First-principles data

We ran r²SCAN on BaNi2Ge2 [C2/m] and found that its plasma frequency is 3.16 eV, its rms Fermi velocity is 4.66 ×10⁵ m/s, its resistivity times mean free path is 23.8 ×10⁻¹⁶ Ω m², its lowest plasma frequency is 2.95 eV, its highest plasma frequency is 3.34 eV and its resistivity times mean free path along best axis is 23.1 ×10⁻¹⁶ Ω m². We ran PBEsol on FeCuO [P4/nmm, no. 129] (remark: not the ground state; doubtful) and found that its lowest optical phonon at the zone centre (negative if imaginary) is 87.99 cm⁻¹. When CTe2 [Pbcn, no. 60] (+1.2% (001) biaxial strain) is calculated with TASK, the theoretical band gap is 1.73 eV. We ran HSE06+D3(BJ) on C7H8N4O [P21] (remark: doubtful: it relaxed to a cell whose proportions differ from the given one's by over 8%) and found that its volume is 9.4 Å³/atom. When Hf5Sn4 [P63/mcm] is calculated with r²SCAN, the permittivity at 633 nm (ε1) is 4.5 and the permittivity at 633 nm (ε2) is 21. When the (20-21) surface plane of LaCo6Si4 [P-6m2, no. 187] (Si-terminated, with Co2Si2 beneath) is calculated with r²SCAN, the work function is 4.17 eV. We ran r²SCAN on Sr5Ag2O8 [I4/mmm] (at 300 K) and found that its lattice thermal conductivity within one 100 nm grain (a) is 3.1 W/(m K), its lattice thermal conductivity within one 100 nm grain (b) is 3.1 W/(m K) and its lattice thermal conductivity within one 100 nm grain (c) is 3.7 W/(m K). We ran r²SCAN on In2RuO5 [Pnma, no. 62] and found that its formation energy is -1.50 eV/atom. We ran r²SCAN+rVV10 on Zr3Te (110) [I-4] grown on Ba4Sb2O (001) [I4/mmm] and found that its shortest distance across is 2.83 Å and its interface dipole is 1.04 eV. When BaRh2In [P63/mmc] is calculated with r²SCAN, the unscreened plasma energy of free electrons is 3.66 eV, the least unscreened plasma energy over polarisations is 1.88 eV, the lowest plasmon is 9.81 eV, the sunlight absorbed by an opaque piece is 47 %, the daylight through a 10 nm film is 34 % and the width of hyperbolic range is 0.02 eV. When V3SiN [Cmcm, no. 63] is calculated with r²SCAN, the reflectance (450 nm) is 52 %, the reflectance (550 nm) is 59 %, the reflectance (633 nm) is 64 % and the reflectance (650 nm) is 64 %. When YHfF7 [P21, no. 4] is calculated with r²SCAN, the energy above hull is 14 meV/atom, the cohesive energy is 6.09 eV/atom, the density is 4.81 g/cm³ and the formation energy with spin-orbit coupling is -4.243 eV/atom. When wurtzite MgSe [P63mc] (+2.4% biaxial strain in the (10-10) plane) is calculated with PET-MAD-S 1.6 (machine-learned potential), the mean lattice thermal conductivity at 300 K is 22.87 W/(m K), the lattice thermal conductivity across the c axis at 300 K is 22.21 W/(m K), the lattice thermal conductivity along the c axis at 300 K is 24.18 W/(m K) and the mean lattice thermal conductivity at 300 K with a single isotope of each element is 25.32 W/(m K). We ran r²SCAN on Y2Co2NiB6 [Cmmm] and found that its colour CIELAB (L*) is 79, its colour CIELAB (a*) is 3, its colour CIELAB (b*) is 5 and its colour CIELAB (C*) is 5. We ran r²SCAN+rVV10 on Ba2Au2BiAs [P-6m2] and found that its formation energy is -0.96 eV/atom. When Pmmn Ag3Sn(100) on Fm-3m Mg2Ge(111) is calculated with r²SCAN+rVV10, the shortest distance across is 2.69 Å and the interface dipole is 1.57 eV. We ran r²SCAN on MgIn3 [P4/mmm, no. 123] and found that its mean Bader charge (Mg) is 1.39 e and its mean Bader charge (In) is -0.46 e. We ran r²SCAN on marcasite-type RuSb2 and found that its bulk over shear modulus is 1.43, its longitudinal sound speed is 5.24 km/s, its transverse sound speed is 3.15 km/s, its mean sound speed is 3.49 km/s, its Debye temperature is 373 K and its minimum lattice thermal conductivity is 0.83 W/(m K). Experimentally, it has a Debye temperature of 359 K (single crystal, calorimetric, specific heat). When Zr3VC2N2 [R-3m, no. 166] is calculated with PET-OMat-S (machine-learned potential) (remark: not the ground state), the lowest optical phonon at the zone centre (negative if imaginary) is 122.1 cm⁻¹. We ran HSE06 on H at an interstitial site (H_i) in Li2TaNbO6 [R3, no. 146] and found that its emission width at 300 K (hole capture at charge 0) is 0.73 eV. When Ca2CuTaO6 [P21/m] is calculated with r²SCAN, the field gradient Vzz (Cu) is -19.2 ×10²¹ V/m², the field gradient's asymmetry (Cu) is 0.04, the quadrupole coupling size (Cu) is 102 MHz, the highest NQR line (Cu) is 51.1 MHz, the field gradient Vzz (Ta) is 27.0 ×10²¹ V/m² and the field gradient's asymmetry (Ta) is 0.90. We ran r²SCAN with HSE06 band edges on Cl on O's site in LuTaO4 [I41/a] (remark: further charges may be stable) and found that its transition level above valence band (+1/0) is 4.38 eV and its transition level below conduction band (+1/0) is 1.63 eV. We ran r²SCAN on NaPtRhO4 [Imma] and found that its volume is 12.3 Å³/atom. We ran r²SCAN with spin–orbit coupling on mobile holes (h⁺) in ZnAl4O7 [C2/c, no. 15] (remark: The holes are so heavy that they may hop rather than move in bands, which the calculation assumes) and found that its highest power factor over relaxation time (300 K) is 6.4 ×10¹⁰ W/(m K² s), its highest power factor over relaxation time (600 K) is 6.7 ×10¹⁰ W/(m K² s) and its highest power factor over relaxation time (900 K) is 6.5 ×10¹⁰ W/(m K² s). We ran r²SCAN on Cs4U3Mo3O20 [P1, no. 1] and found that its elastic constant (C24) is -8.4 GPa, its elastic constant (C25) is 6.1 GPa, its elastic constant (C26) is 0.1 GPa, its elastic constant (C34) is -8.4 GPa, its elastic constant (C35) is 11.2 GPa and its elastic constant (C36) is -0.3 GPa. We ran r²SCAN+rVV10 on Cs4RbH5 [R-3m] and found that its field gradient Vzz (Rb) is 2.51 ×10²¹ V/m², its field gradient's asymmetry (Rb) is 0.00, its quadrupole coupling size (Rb) is 8.10 MHz and its highest NQR line (Rb) is 4.05 MHz. We ran r²SCAN+D4 on Cs2GaCl5 [I4mm, no. 107] (cell parameters taken from Cs2InCl5) and found that its lowest optical phonon at the zone centre (negative if imaginary) is 33.07 cm⁻¹, its mean electronic relative permittivity is 2.433, its long-wavelength refractive index (mean over directions) is 1.560 and its birefringence (extraordinary less ordinary index) is -0.036. When Ga migration by the vacancy mechanism in Ga7BN8 [Cm] (charge: 3, path: the easiest) is calculated with r²SCAN on a learned potential's paths, the migration barrier is 1.78 eV. We ran r²SCAN+D3(BJ) on P substituting for Se (site 2 of 2) in W3ReS4Se4 [Pmm2] (1 in 8) and found that its density of states within about 0.4 eV of the Fermi level is 0.285 states/eV per atom, its spin polarisation near the Fermi level is 3.98 %, its net spin moment of the cell is 0.536 μB and its largest spin moment on one atom is 0.269 μB. When ZrRhAg2 [I4/mmm, no. 139] is calculated with PBEsol, the density of states within about 0.2 eV of the Fermi level is 0.267 states/eV per atom, the mean Fermi velocity is 6.175 10⁵ m/s, the shear modulus (Hill average) is 58.93 GPa, the Young's modulus (Hill average) is 157.8 GPa, the elastic constant C11 is 228.0 GPa and the elastic constant C12 is 178.4 GPa. When Ca2HfVO6 [C2/m, no. 12] is calculated with r²SCAN+U, the sizes of spin moments (with spin-orbit coupling, V) is 0.78 μB. We ran HSE06 on Zr3Se4 [Cmmm] and found that its theoretical band gap is 0.00 eV.